In experiments on HoPO4 (I41/amd), the volume is 11.86 Å³/atom (diffraction). When zircon-type HoPO$_{4}$ is calculated with r²SCAN+rVV10, the cell volume per atom is 11.7 Å3/atom.
When orthorhombic NbPdSi (space group Pnma) is calculated with r2SCAN, the cell volume per atom is 15.1 Å3/atom.
When Cs2MoF5 (space group P4/mmm) (+0.75% biaxial strain in the (001) plane) is calculated with r2SCAN (remark: not the ground state), the cell volume per atom is 23.3 Å3/atom.
When monoclinic Mo$_{2}$FeAl$_{8}$ (space group C2/m) is calculated with r2SCAN, the cell volume per atom is 14.6 Å3/atom.
When rhombohedral KCr$_{7}$O$_{12}$ (space group R$\bar{3}$) is calculated with r2SCAN, the cell volume per atom is 9.8 Å3/atom.
We ran PBEsol on tetragonal CdSnSb$_{2}$ (space group I$\bar{4}$2d) (+2.4% (100) biaxial strain) and found that its cell volume per atom is 34.9 Å3/atom.
We ran PBEsol on Ti4PtCu (space group Cmmm) (remark: doubtful: it relaxed to a cell whose proportions differ from the given one's by over 8%) and found that its cell volume per atom is 15.2 Å3/atom.
In the lab, unstrained BaTiO3 (P4mm) shows a volume of 12.85 Å³/atom (diffraction). We ran PBEsol on tetragonal BaTiO$_{3}$ (space group P4mm) (under uniaxial strain of -1.2% in the [110] direction) and found that its cell volume per atom is 12.6 Å3/atom.
When NiCu3InBi (space group P3m1) is calculated with PET-OMat-S (machine-learned potential) (remark: doubtful: it relaxed to a cell whose proportions differ from the given one's by over 8%), the cell volume per atom is 16.7 Å3/atom.
We ran r2SCAN on tetragonal CaRuInGe$_{2}$ (space group P4$_{2}$/mmc) and found that its cell volume per atom is 20.1 Å3/atom.
We ran r2SCAN on orthorhombic CeNiGa (space group Pnma) and found that its cell volume per atom is 18.3 Å3/atom.
When TaNbC2 (space group P63/mmc) is calculated with r2SCAN, the cell volume per atom is 11.2 Å3/atom.
We ran r2SCAN on tetragonal V$_{2}$CoIr (space group P4/mmm) and found that its cell volume per atom is 12.7 Å3/atom.
We ran PBEsol on Pt4Pd5 (space group I4/mmm) (at 4 GPa) and found that its cell volume per atom is 14.6 Å3/atom.
When orthorhombic Au$_{3}$Zn$_{2}$Al (space group Cmmm) (at 7.5 gigapascals) is calculated with HSE06, the cell volume per atom is 15.1 Å3/atom.
When GdNiIn2 (space group Cmcm) is calculated with r2SCAN, the cell volume per atom is 20.9 Å3/atom.